Q: What does r2SCAN give for Sn2CdS3 in No. 139?
A: The formation energy is -0.49 eV/atom.

Task: estimate the r2SCAN result for Ni5Ag2 in No. 139 (remark: doubtful).
Answer: formation energy 0.15 eV/atom

Task: estimate the r2SCAN result for Mg3CaBa2F12 in No. 166.
Answer: K_0 69 GPa

Q: What does r2SCAN+rVV10 give for a-Ta0.5Bi0.26Nb0.24O2.24 (remark: a learned potential made the glass)?
A: The harmonic lattice specific heat C_V at 500 K is 0.354 J g⁻¹ K⁻¹ and the harmonic lattice specific heat C_V at 600 K is 0.366 J g⁻¹ K⁻¹.

Q: What does r2SCAN give for Co2Sc2Pa in No. 71?
A: The minimum Pa–Co interatomic distance is 2.42 angstrom and the minimum Sc–Co interatomic distance is 2.74 angstrom.

Task: estimate the r2SCAN with HSE06 band edges result for Zr_{Cu} in Zr7Cu4S16 in No. 160 (site 3a at 0 0 0.29, in the growth that favours it most) (remark: further charges may be stable; Its formation energy is below zero at every Fermi level, so either the crystal takes up this defect in bulk, or a competing phase that would limit it isn't listed).
Answer: formation energy at the VBM for charge state +3 -3.44 eV, formation energy at the VBM for charge state +2 -2.42 eV, formation energy at the VBM for charge state +1 -1.36 eV and formation energy at the VBM for charge state 0 -0.28 eV

Task: estimate the r2SCAN result for BiAg4Pd3 in No. 139.
Answer: Fermi-level DOS projected onto Pd 4d orbitals (per eV per Pd atom) 0.34, Fermi-level DOS projected onto Ag 4d orbitals (per eV per Ag atom) 0.057, Fermi-level DOS projected onto Bi 6s orbitals (per eV per Bi atom) 0.054 and Fermi-level DOS projected onto Bi 6p orbitals (per eV per Bi atom) 0.61

Measurements on MoTe2O7 (P21/c) find a volume of 14.51 Å³/atom (diffraction).
Q: What does r2SCAN give for MoTe2O7 in No. 14?
A: The V/N is 15.0 A^3/atom.

Task: estimate the r2SCAN+rVV10 result for AlBa in No. 194.
Answer: ε_2 at 0.5 eV excluding the intraband (Drude) term 34, ε_2 at 0.75 eV excluding the intraband (Drude) term 23, ε_2 at 1 eV excluding the intraband (Drude) term 18, ε_2 at 1.25 eV excluding the intraband (Drude) term 20, ε_2 at 1.5 eV excluding the intraband (Drude) term 15 and ε_2 at 2 eV excluding the intraband (Drude) term 13

Q: What does PBEsol give for CdZn3SeTe3 in Amm2 (+1% biaxial strain in the (010) plane) (remark: doubtful)?
A: The ε_s is 11.8.

Q: What does r2SCAN give for CuBa2F6 in No. 64?
A: The rate of change of the band gap with pressure is -73.3 meV/GPa, the computed band gap volume deformation potential is 4.43 eV, the computed rate of change of the minimum vertical gap with the natural logarithm of volume is 4.41 eV, the fractional change in magnetic moment per fractional change in volume is 0.09 and the bulk modulus under hydrostatic loading is 60.5 GPa.

Q: What does r2SCAN+rVV10 give for In2CoSe4 in No. 121?
A: The E_above_hull is 0.0 meV/atom, the atomization energy per atom is 3.58 eV/atom and the D_calc is 5.37 g/cm3.

Q: What does r2SCAN give for ZnPd5P in No. 123?
A: The rigidity modulus is 60.6 GPa, the elastic modulus (E) is 163 GPa, the transverse contraction ratio is 0.34, the D_calc is 10.1 g/cm3, the bulk modulus under hydrostatic loading is 175 GPa and the universal elastic anisotropy index is 0.54.

Task: estimate the r2SCAN result for Au6PdMg5 in No. 71.
Answer: palladium 4d occupation number per atom 9.5, DOS-weighted average of E − E_F over occupied Pd 4d states -2.42 eV, gold 5d occupation number per atom 9.8 and DOS-weighted average of E − E_F over occupied Au 5d states -4.97 eV

Q: What does r2SCAN+U give for rutile FeF2 in P42/mnm?
A: The m*_h,∥c is 17 mₑ.

Task: estimate the r2SCAN result for LaGa6Al in P4/mmm.
Answer: rigidity modulus 21.9 GPa, elastic modulus (E) 59.5 GPa, transverse contraction ratio 0.36, D_calc 6.07 g/cm3, bulk modulus under hydrostatic loading 70.9 GPa and universal elastic anisotropy index 12

Q: What does phonons at Γ and the response to a field (r2SCAN+rVV10) give for InCdAsS in No. 160?
A: The static relative permittivity supplied to AMSET is 12.1 and the effective energy of the polar optical phonons is 33 meV.

Task: estimate the r2SCAN result for Ag8Te2S in No. 12.
Answer: CIELAB lightness L* 67, CIE a* -4, b* 0.00 and chroma in the CIE L*a*b* colour space 4

Q: What does MACE-MPA-0 (machine-learned potential) give for Cd3MgS3Te in No. 31 (remark: without LO-TO splitting)?
A: The highest optical phonon frequency at Γ is 294 cm⁻¹.

Q: What does HSE06 give for HfCu in P4/nmm (on the lattice of HfPd)?
A: The electronic density of states near the Fermi level (within about 0.2 eV) is 0.438 states/eV per atom and the mean Fermi speed is 5.076 10⁵ m/s.

Task: estimate the r2SCAN result for Y(HSO4)3·H2O in No. 2.
Answer: second-order elastic constant C11 75.8 GPa, second-order elastic constant C12 11.8 GPa, second-order elastic constant C13 27.7 GPa, second-order elastic constant C22 41.7 GPa, second-order elastic constant C23 10.8 GPa and second-order elastic constant C33 62.1 GPa

Q: What does r2SCAN+rVV10 give for SrTeS3 in No. 19?
A: The electron band mass is 0.99 mₑ.

Q: What does r2SCAN+rVV10 with HSE06 band edges give for rhombohedral RbTbSe2(0001) grown on hexagonal MoS2(0001) (remark: 4f levels left out)?
A: The hole barrier from RbTbSe2 into MoS2 is 1.13 eV and the electron barrier from MoS2 into RbTbSe2 is 2.22 eV.

Task: estimate the r2SCAN+rVV10 with HSE06 band edges result for tetragonal Cr5B3(112) on a hexagonal Li3As(10-10) substrate, coincidence cell 2 (remark: this method failed a lab check: a barrier's change between two metals on one substrate).
Answer: n-type Schottky barrier height 0.0703 eV and p-type Schottky barrier height 1.01 eV

Q: What does r2SCAN give for 3R-Co7Gd2?
A: The CIELAB lightness L* is 81, the CIE a* is 0.00, the b* is -1 and the chroma in the CIE L*a*b* colour space is 1.

Task: estimate the r2SCAN+rVV10 result for Cd2SiTe4(0 0 1) surface in No. 82.
Answer: surface energy 0.46 J/m2

Q: What does TPSS give for Ag2SrBaP2 in No. 164 (-3.6% biaxial strain in the (0001) plane, other dimensions held)?
A: The computed energy gap is 0.00 eV.

Q: What does r2SCAN give for Pd2LaSrP2 in No. 164?
A: The second-order elastic constant C11 is 177 GPa, the second-order elastic constant C12 is 91.1 GPa, the second-order elastic constant C13 is 45.5 GPa, the second-order elastic constant C33 is 131 GPa, the second-order elastic constant C44 is 37.4 GPa and the second-order elastic constant C14 is -5.3 GPa.

Task: estimate the r2SCAN+rVV10 result for RhMg2Sb in No. 216.
Answer: formation energy -0.28 eV/atom

Q: What does r2SCAN+rVV10 give for fcc Pt(110)/tetragonal Si3Ge(112) [diamond structure (110)]?
A: The shortest interfacial contact distance is 2.29 angstrom and the interfacial dipole energy is 0.467 eV.

Task: estimate the r2SCAN+rVV10 result for SrCa2SnSe4 in P2/m.
Answer: electron band mass 0.37 mₑ

As measured, Ge (Fd-3m) has a defect level above the valence band of 11.32 meV, or 0.01132 eV (for Ga, acceptor). As measured, Ge (diamond, Fd-3m) has a defect level above the valence band of 0.0108 eV (for Ga, acceptor).
Q: What does HSE06 give for Ga on Ge's site in 4H-Ge in P63/mmc (site 4f at 1/3 2/3 0.16)?
A: The (1-/0) defect level above the top of the valence band is 0.02 eV and the (1-/0) defect level below the bottom of the conduction band is 0.55 eV.